- HfZr2N3 (P-3m1): WC density of states within about 0.2 eV of the Fermi level 0.297 states/eV per atom
- RhZn2 (Pnma): DFT (r2SCAN) density 9.57 g/cm³, energy above competing phases 9 meV/atom, cohesive energy 3.21 eV/atom, states at Fermi level 0.32 per eV per atom
- cubic intermetallic MgRh6Ir (Fm-3m, No. 225): DFT (r2SCAN) volume 14 Å³/atom
- monoclinic S3Sb2 (C2, No. 5): DFT (r2SCAN) volume 32 Å³/atom [expt.: S3Sb2 (Pnma): volume 24.37 Å³/atom (diffraction)]
- monoclinic KNa2NbO14P3Sb (Cc, No. 9): DFT (r2SCAN) volume 13 Å³/atom
- rhombohedral sodium copper oxide NaCu3O2 (R-3m, No. 166): DFT (r2SCAN) volume 14 Å³/atom
- yavapaiite (FeKO8S2): r2SCAN+U largest atomic moment 4.04 μB, magnetisation 0.00 T, lead of parallel spins over the best other order -5 meV per magnetic atom
- cubic PtSbSi (P213, No. 198): DFT (r2SCAN) volume 20 Å³/atom [expt.: PtSbSi (Pbca): volume 18.99 Å³/atom (diffraction)]
- ZrTa3C4 (Pm-3m): DFT-PBEsol bulk modulus 317 GPa
- hexagonal intermetallic Sc2RhAl3 (P63/mmc, No. 194): DFT (r2SCAN) formation energy -0.8 eV/atom
- VICl2 (P-1): r2SCAN+U volume 30 Å³/atom
- zincblende BeS, P = 6 GPa: PET-OMAD-S+D3(BJ) (machine-learned potential) volume 13 Å³/atom
- hexagonal niobium molybdenum nitride NbMoN2 (P63/mmc, No. 194): PET-OMat-S (machine-learned potential) lowest optical phonon at the zone centre (negative if imaginary) 126.3 cm⁻¹
- monoclinic barium scandium bromide BaScBr5 (C2/c, No. 15): r2SCAN+rVV10 formation energy -2.1 eV/atom
- cubic intermetallic MgPd2Cd (Fm-3m, No. 225): DFT (r2SCAN) magnetic moment 0.0 μB/atom
- wolframite-type MoNiO4: derived from a Pourbaix diagram (r2SCAN+U, with tabulated energies of ions and oxides) largest driving force per Ni atom to decompose in water at pH 0 from 1.23 to 1.8 V 0.85 eV